AlAsSiSe (P3m1, no. 156) was studied in PET-MAD-S 1.6+D3(BJ) (machine-learned potential), where its elastic constant C44 equals 12.49 GPa and its Poisson's ratio (Hill average) equals 0.231.
the Mo-Ag-Ga compound MoAgGa2 (P4/mmm, no. 123) was studied in PET-OMAD-S (machine-learned potential), where its elastic constant C44 equals 85.12 GPa, its Poisson's ratio (Hill average) equals 0.318, its longitudinal speed of sound in a polycrystal equals 4.904 km/s, its transverse speed of sound in a polycrystal equals 2.534 km/s and its elastic Debye temperature equals 341.8 K.
Pb2Cd3SnSe6 (P3m1) was studied in PBEsol, where its elastic constant C44 equals 36.27 GPa, its Poisson's ratio (Hill average) equals 0.304, its longitudinal speed of sound in a polycrystal equals 3.660 km/s, its transverse speed of sound in a polycrystal equals 1.943 km/s and its elastic Debye temperature equals 221.3 K.
Within BEEF-vdW, LiGaS2 (I-42d) is found to have an elastic constant C44 of -9.91 GPa.
IrSeF (P3m1, no. 156) (on the lattice of IrSF) was studied in LDA (remark: doubtful: it relaxed to a cell whose proportions differ from the given one's by over 8%), where its elastic constant C44 equals 63.90 GPa and its Poisson's ratio (Hill average) equals 0.369.
Within PET-OMat-S (machine-learned potential), LiFeHfSnO6 (R3, no. 146) (remark: not the ground state) is found to have an elastic constant C44 of 60.30 GPa, a Poisson's ratio (Hill average) of 0.286, a longitudinal speed of sound in a polycrystal of 5.799 km/s, a transverse speed of sound in a polycrystal of 3.175 km/s and an elastic Debye temperature of 466.1 K.
the Ti-Ru-Fe compound Ti3Ru2Fe (P4/mmm, no. 123) was studied in MACE-MPA-0 (machine-learned potential), where its elastic constant C44 equals 78.82 GPa, its Poisson's ratio (Hill average) equals 0.282, its longitudinal speed of sound in a polycrystal equals 6.530 km/s, its transverse speed of sound in a polycrystal equals 3.597 km/s and its elastic Debye temperature equals 494.2 K.
the Ta-Ti-Pt compound TaTi5Pt2 (P-4m2, no. 115) was studied in PET-OMat-S (machine-learned potential), where its elastic constant C44 equals 65.34 GPa, its Poisson's ratio (Hill average) equals 0.306, its longitudinal speed of sound in a polycrystal equals 5.064 km/s, its transverse speed of sound in a polycrystal equals 2.679 km/s and its elastic Debye temperature equals 351.9 K.
Within MACE-MPA-0 (machine-learned potential), PtCoSi (P4/nmm) is found to have an elastic constant C44 of 32.92 GPa, a Poisson's ratio (Hill average) of 0.389, a longitudinal speed of sound in a polycrystal of 4.825 km/s, a transverse speed of sound in a polycrystal of 2.057 km/s and an elastic Debye temperature of 295.3 K.
Within MACE-MPA-0 (machine-learned potential), potassium lithium oxide (KLiO) (I4/mmm, no. 139) is found to have an elastic constant C44 of 6.36 GPa, a Poisson's ratio (Hill average) of 0.332, a longitudinal speed of sound in a polycrystal of 4.699 km/s, a transverse speed of sound in a polycrystal of 2.359 km/s and an elastic Debye temperature of 287.7 K.
cerium platinum silicide (CePtSi) (P63/mmc, no. 194) was studied in r2SCAN, where its elastic constant C44 equals 41.32 GPa, its Poisson's ratio (Hill average) equals 0.347, its longitudinal speed of sound in a polycrystal equals 4.258 km/s, its transverse speed of sound in a polycrystal equals 2.060 km/s and its elastic Debye temperature equals 251.8 K.
the Ni-Au compound Ni8Au (I4/mmm, no. 139) was studied in EAM (force field), where its elastic constant C44 equals 102.0 GPa and its Poisson's ratio (Hill average) equals 0.317.
Experimentally, unstrained PtBi (P63/mmc) has a Debye temperature of 157.6 K (single crystal, calorimetric, T^3 term of the low-temperature heat capacity in 0.1 T). platinum monobismuthide (P63/mmc, no. 194) (on the lattice of PtSb) was studied in PET-OMat-S (machine-learned potential), where its elastic constant C44 equals 46.58 GPa, its Poisson's ratio (Hill average) equals 0.409, its longitudinal speed of sound in a polycrystal equals 3.611 km/s, its transverse speed of sound in a polycrystal equals 1.415 km/s and its elastic Debye temperature equals 172.1 K.
the Mg-Nb-Ni compound MgNbNi2 (P4/mmm, no. 123) was studied in HSEsol, where its elastic constant C44 equals 96.12 GPa, its Poisson's ratio (Hill average) equals 0.308, its longitudinal speed of sound in a polycrystal equals 5.609 km/s, its transverse speed of sound in a polycrystal equals 2.957 km/s and its elastic Debye temperature equals 414.7 K.
Ca4AsSe2Cl (I4/mmm, no. 139) was studied in PBEsol, where its elastic constant C44 equals 24.12 GPa, its highest zone-centre vibration of the computed cell equals 217.7 cm⁻¹, its Poisson's ratio (Hill average) equals 0.225, its longitudinal speed of sound in a polycrystal equals 4.969 km/s, its transverse speed of sound in a polycrystal equals 2.959 km/s and its elastic Debye temperature equals 332.8 K.
Within SevenNet-l3i5+D3(BJ) (machine-learned potential), SrZnC2O6 (R-3) is found to have an elastic constant C44 of 29.33 GPa, a Poisson's ratio (Hill average) of 0.347, a longitudinal speed of sound in a polycrystal of 5.733 km/s, a transverse speed of sound in a polycrystal of 2.773 km/s and an elastic Debye temperature of 407.9 K.
Within PET-OMat-S (machine-learned potential), In5AlN4As2 (P3m1, no. 156) is found to have an elastic constant C44 of 24.59 GPa, a Poisson's ratio (Hill average) of 0.366, a Vickers hardness (empirical estimate) of 3.715 GPa, a longitudinal speed of sound in a polycrystal of 4.426 km/s, a transverse speed of sound in a polycrystal of 2.037 km/s and an elastic Debye temperature of 256.8 K.
FrRbNa2OBr2 (I4mm) was studied in PET-MAD-S 1.6+D3(BJ) (machine-learned potential), where its elastic constant C44 equals 4.00 GPa, its highest zone-centre vibration of the computed cell equals 308.3 cm⁻¹ and its Poisson's ratio (Hill average) equals 0.266.
Within SevenNet-l3i5 (machine-learned potential), SrPd2Al3 (P6/mmm) is found to have an elastic constant C44 of 34.37 GPa, a Poisson's ratio (Hill average) of 0.351, a longitudinal speed of sound in a polycrystal of 4.694 km/s, a transverse speed of sound in a polycrystal of 2.248 km/s and an elastic Debye temperature of 280.2 K.
Within MACE-MPA-0 (machine-learned potential), KCrF2Cl2 (P4/mmm, no. 123) (remark: not the ground state) is found to have an elastic constant C44 of 12.08 GPa, a Poisson's ratio (Hill average) of 0.264, a longitudinal speed of sound in a polycrystal of 5.456 km/s, a transverse speed of sound in a polycrystal of 3.088 km/s and an elastic Debye temperature of 367.2 K.
strontium lanthanum silver arsenide (SrLaAg2As2) (P-3m1, no. 164) was studied in PET-OMat-S (machine-learned potential), where its elastic constant C44 equals 29.68 GPa, its Poisson's ratio (Hill average) equals 0.272, its longitudinal speed of sound in a polycrystal equals 3.794 km/s, its transverse speed of sound in a polycrystal equals 2.124 km/s and its elastic Debye temperature equals 241.1 K.
Within MACE-MPA-0 (machine-learned potential), CrTi3C2N2 (P3m1, no. 156) is found to have an elastic constant C44 of 69.28 GPa, a Poisson's ratio (Hill average) of 0.314, a longitudinal speed of sound in a polycrystal of 8.838 km/s, a transverse speed of sound in a polycrystal of 4.602 km/s and an elastic Debye temperature of 717.8 K.
CaTa2O6 (P4/mmm) was studied in PET-OMat-S (machine-learned potential), where its elastic constant C44 equals 55.78 GPa, its Poisson's ratio (Hill average) equals 0.299, its longitudinal speed of sound in a polycrystal equals 6.950 km/s, its transverse speed of sound in a polycrystal equals 3.722 km/s and its elastic Debye temperature equals 516.4 K.
Within PET-OMat-S (machine-learned potential), the Hf-Mo-Al compound Hf2MoAl3 (R-3m, no. 166) is found to have an elastic constant C44 of 88.31 GPa, a Poisson's ratio (Hill average) of 0.262, a longitudinal speed of sound in a polycrystal of 5.205 km/s, a transverse speed of sound in a polycrystal of 2.958 km/s and an elastic Debye temperature of 376.4 K.
PtTeO4 (I-4, no. 82) was studied in PET-MAD-S 1.6 (machine-learned potential), where its elastic constant C44 equals 20.36 GPa, its Poisson's ratio (Hill average) equals 0.253, its longitudinal speed of sound in a polycrystal equals 2.949 km/s, its transverse speed of sound in a polycrystal equals 1.695 km/s and its elastic Debye temperature equals 226.7 K.
copper thallium aluminum sulfide (Cu2TlAlS4) (I-42m, no. 121) was studied in PBEsol, where its elastic constant C44 equals 38.09 GPa, its Poisson's ratio (Hill average) equals 0.339, its longitudinal speed of sound in a polycrystal equals 4.729 km/s, its transverse speed of sound in a polycrystal equals 2.335 km/s and its elastic Debye temperature equals 288.6 K.